Calculated properties

* B2BaSe4 [Cccm]: DFT-HSE06 calculated energy band gap 2.60 eV
* CaMg2F6 [Pnma], ion: Mn2+: a hybrid's calculation of manganese's light (HSE06 ΔSCF on r2SCAN+U's structure, scaled to measurement) photon energy of Mn(II) emission 2.53 eV
* NPZr2 [P63/mmc]: r2SCAN+rVV10 calculated energy band gap 0.00 eV
* GdInLi [P63/mmc]: DFT-r2SCAN ΔHf -0.41 eV atom⁻¹
* GaAlO3 [R-3]: DFT-r2SCAN shear modulus of elasticity 127.1 GPa, modulus of elasticity in tension 325 GPa
* cubic CTi, at p = 3 GPa: DFT (LDA) density of electronic states g(E) within roughly 0.2 eV on either side of the Fermi level 0.150 states/eV per atom
* Li8S3O [Pm-3m]: DFT-PBEsol maximum phonon frequency at Γ (simulation cell) 575.3 cm^-1
* galena (PbS), at p = 1 GPa: WC (remark: doubtful: the gap is so narrow that the bands may be crossed or inverted) calculated Eg (direct) 0.127 eV; vs lab value: PbS (rocksalt, Fm-3m) at ambient pressure: smallest direct gap = 0.41 eV (300 K, direct)